| Compound | Symmetry | Case | Theory | Remark | Result | lab value |
|---|---|---|---|---|---|---|
| orthorhombic Sc7Zr | Pmm2, #25 | - | r2SCAN meta-GGA | - | d(log moment)/d(log volume) -0.07; bulk modulus 60.9 GPa | - |
| monoclinic MgCd(AsO4)F | C2/c, #15 | - | HSE06 hybrid DFT | - | theoretical Eg 4.44 eV | - |
| Hf2TiNi3PdAs4 | Pm | - | r2SCAN meta-GGA | - | formation energy -0.77 eV per atom | - |
| monoclinic ordered Sc0.25In0.375Ga0.375N | Cm, #8 | neutral In_Ga center (site 2 of 3), 32-atom simulation cell, with respect to the elemental phases | HSE06 hybrid DFT | - | formation energy E_f 1.05 eV | - |
| tetragonal Ti12NiZn3 | P4/mmm, #123 | - | r2SCAN meta-GGA | - | net magnetic moment μ 0.14 μB per atom | - |
| orthorhombic Mg2PuIrO8 | Cmmm, #65 | - | r2SCAN meta-GGA | - | electron density-of-states effective mass 7.8 m₀; 300 K effective density of conduction-band states NC 5.5e+20 per cm³; ΔE to next CB (same spin) 0.20 eV; hole mass 2.8 m₀; hole density-of-states effective mass 3.4 m₀; VB effective density of states at 300 K 1.6e+20 per cm³ | - |
| RbCuC2 | P42/mmc | - | r2SCAN meta-GGA | - | average electron effective mass 0.45 m₀ | - |
| tetragonal In3Sn | P4/mmm, #123 | - | r2SCAN meta-GGA | - | density of states at the Fermi level with spin-orbit coupling 0.47 per eV per atom | - |
| tetragonal Sr5Au2O8 | I4/mmm, #139 | - | r2SCAN meta-GGA | - | static relative permittivity 13.2 | - |
| rhombohedral NaHF2 | R-3m, #166 | - | r2SCAN meta-GGA | - | centre of the most intense infrared absorption band 1425 1/cm; IIR of the strongest band 4020 km/mol; total IR intensity 4664 km/mol; highest infrared-active longitudinal optical mode frequency 2123 1/cm | - |
| Pt(111) bonded to Al2O3(0001) (corundum type) | - | - | r2SCAN+rVV10 | this method failed a lab check: a work of adhesion's change between two substrates | contact angle 117 ° | - |
| tetragonal TiMnPt2 | P4/mmm, #123 | - | DFT (PBEsol) | - | frequency of the lowest Γ-point optical mode (negative values denote imaginary frequencies) 93.21 1/cm | - |
| rhombohedral Ca3Cu7Al2 | R-3m, #166 | - | r2SCAN meta-GGA | - | stiffness matrix element C11 115 GPa; stiffness matrix element C12 63.2 GPa; stiffness matrix element C13 54.6 GPa; stiffness matrix element C33 151 GPa; stiffness matrix element C44 32.9 GPa; stiffness matrix element C14 8.2 GPa | - |
| tetragonal ordered In0.5Ga2.5Sn2 | P4/mmm, #123 | - | r2SCAN meta-GGA | - | absorption cross section per unit volume of a small sphere in water from 400 to 700 nm 3.3 μm²/μm³; absorption cross section per unit volume of a small sphere in water from 700 to 1350 nm 0.79 μm²/μm³ | - |
| monoclinic Pb7Bi4Se13 | C2/m, #12 | - | HSE06, corrected for spin-orbit coupling | - | formation energy -0.40 eV per atom | - |
| SiO2(101) [P4_12_12]/Ta2O5(100) interface | - | - | r2SCAN+rVV10 | - | shortest interatomic distance across the interface 1.64 angstrom | - |
| a-Al25Hf12.5O62.5 | - | H_O center, site-averaged | HSE06 hybrid DFT | this method missed its lab check; a learned potential made the glass; only 2 of 6 sites gave a value | E_vert(-1→0) referenced to the valence band maximum 2.41 eV; vertical CTL (-1 → 0) depth from the CBM 3.22 eV | - |
| tetragonal MnFeIr4Ga2 | P4/mmm, #123 | - | r2SCAN meta-GGA | - | net magnetic moment μ 1.13 μB per atom | - |
| monoclinic GaSbF6 | C2/m, #12 | - | r2SCAN meta-GGA | has imaginary modes; without LO-TO splitting | top zone-centre optical mode 592 1/cm | - |
| orthorhombic Cu5Ga | Cmmm, #65 | - | HSEsol | - | frequency of the lowest Γ-point optical mode (negative values denote imaginary frequencies) 136.6 1/cm | - |
| L12 CrPt3 | - | - | LDA (VWN) | - | DOS near EF (about ±0.4 eV) 1.118 states/eV per atom; spin polarisation near the Fermi level 61.81 %; maximum site-projected spin moment 2.597 μ_B | ordered moment 2.88 μB (for Cr, polarized neutron diffraction) |
| tetragonal MnPt6Ga | P4/mmm, #123 | - | r2SCAN meta-GGA | - | density of states at the Fermi level with spin-orbit coupling 0.80 per eV per atom | - |
| vacancy-ordered double perovskite Rb2TiCl6 | Fm-3m, #225 | - | r2SCAN+rVV10 | - | cell volume per atom 26.5 Å³ per atom | volume 27.13 Å³/atom (diffraction) |
| NiCoO3 | R-3 | - | r2SCAN, with independent particles | - | extinction coefficient κ of the film at a wavelength of 193 nm 1.60; Re(ñ) of the film at 193 nm 1.23 | - |